ScAlN2 in R-3m
functional: PBEsol
lowest optical phonon at the zone centre (negative if imaginary): 217.2 cm⁻¹
mean linear thermal expansion coefficient at 300 K: 7.676 10⁻⁶/K
thermal expansion coefficient across the c axis at 300 K: 7.502 10⁻⁶/K
thermal expansion coefficient along the c axis at 300 K: 8.024 10⁻⁶/K
mean Grüneisen parameter at 300 K: 1.769
heat capacity at constant pressure at 300 K: 72.16 J/(mol K)

LiBF$_{4}$ in I4$_{1}$/amd, #141
functional: r²SCAN, harmonic, at constant volume
harmonic heat capacity at 298 K by r2SCAN: 105.6 J/(mol K)

hcp La
functional: PBEsol
heat capacity at constant pressure at 300 K: 26.13 J/(mol K)
entropy at 298.15 K: 61.47 J/(mol K)
measured: La (Mg type): standard entropy 13.6 cal/(mol K) (298 K); La (hexagonal, P63/mmc): heat capacity 26.4 J/(mol K) (293 K)

Na$_{2}$C$_{2}$O$_{4}$ in I4$_{1}$/amd, #141
functional: a learned potential, harmonic, at constant volume, on a structure that the potential relaxed and DFT didn't
harmonic heat capacity at 298 K by a learned potential: 130.4 J/(mol K)
measured: Na2C2O4 (P21/c): heat capacity 130 J/(mol K) (281 K, quoted from the NIST WebBook)

Zn$_{2}$VPO$_{6}$ in R3, #146
functional: harmonic phonons (r²SCAN+U, with PBEsol+U's Born charges)
ratio of the lowest phonon gap's upper edge to its lower (1 if there is no gap) by r2SCAN+U: 1.03
zero-point energy by r2SCAN+U: 76.8 meV per atom
vibrational entropy at 298 K by r2SCAN+U: 164 J/(mol K)
harmonic heat capacity at 298 K by r2SCAN+U: 177 J/(mol K)

CaCu5-type LaNi5 in P6/mmm, double counting: fixed, kelvin: 600
functional: PBEsol+DMFT at 600 K with a fixed double counting, paramagnetic
paramagnet's gap by DMFT: 0.0 eV
mass enhancement by DMFT: 1.7
electronic heat capacity coefficient γ by DMFT, per formula unit: 38.3 mJ/(mol K²)
paramagnet's largest lasting local moment along one axis by DMFT: 0.2 μB
largest instantaneous local moment along one axis by DMFT: 1.03 μB
measured: LaNi5 (Haucke compound, P6/mmm): band gap 0 eV (a metal, no gap); LaNi5 (P6/mmm): Sommerfeld coefficient 34.32 mJ/(mol K²) (low-temperature value)

ordered Ba$_{0.8}$Sr$_{0.2}$O in I4/mmm, #139
functional: a learned potential, harmonic, on a structure that the potential relaxed and DFT didn't
ratio of the lowest phonon gap's upper edge to its lower (1 if there is no gap) by a learned potential: 1
zero-point energy by a learned potential: 33.2 meV per atom
vibrational entropy at 298 K by a learned potential: 67.0 J/(mol K)

NiAs-type PtSn in P6$_{3}$/mmc, #194
functional: PBEsol
lowest optical phonon at the zone centre (negative if imaginary): 76.81 cm⁻¹
mean linear thermal expansion coefficient at 300 K: 9.397 10⁻⁶/K
thermal expansion coefficient across the c axis at 300 K: 10.40 10⁻⁶/K
thermal expansion coefficient along the c axis at 300 K: 7.389 10⁻⁶/K
mean Grüneisen parameter at 300 K: 2.029
heat capacity at constant pressure at 300 K: 49.76 J/(mol K)
measured: heat capacity 50.2 J/(mol K) (298.15 K)

Ba$_{4}$N$_{2}$ClF in R$\bar{3}$m, #166
functional: PBEsol, harmonic, at constant volume
harmonic heat capacity at 298 K by PBEsol: 191.2 J/(mol K)

galena (PbS) in Fm-3m, at 3 GPa
functional: PBEsol
mean linear thermal expansion coefficient at 300 K: 12.96 10⁻⁶/K
mean Grüneisen parameter at 300 K: 1.750
heat capacity at constant pressure at 300 K: 48.98 J/(mol K)
entropy at 298.15 K: 84.24 J/(mol K)
measured: PbS (Fm-3m) at ambient pressure: linear thermal expansion coefficient 20.3 10⁻⁶/K (300 K), heat capacity 50.2 J/(mol K) (273 K), standard entropy 91.7 J/(mol K) (298.15 K, evaluated table of thermochemical data); PbS (NaCl type, Fm-3m) at ambient pressure: Grüneisen parameter 2

CaPbSe$_{2}$ in P4/mmm, #123
functional: PBEsol
mean linear thermal expansion coefficient at 300 K: 16.29 10⁻⁶/K
mean Grüneisen parameter at 300 K: 1.768
heat capacity at constant pressure at 300 K: 99.56 J/(mol K)
entropy at 298.15 K: 172.60 J/(mol K)

ErMgGa3 in Imma
functional: a learned potential, quasi-harmonic to first order, at constant pressure, on a structure that the potential relaxed and DFT didn't
heat capacity at constant pressure at 300 K by a learned potential: 122.5 J/(mol K)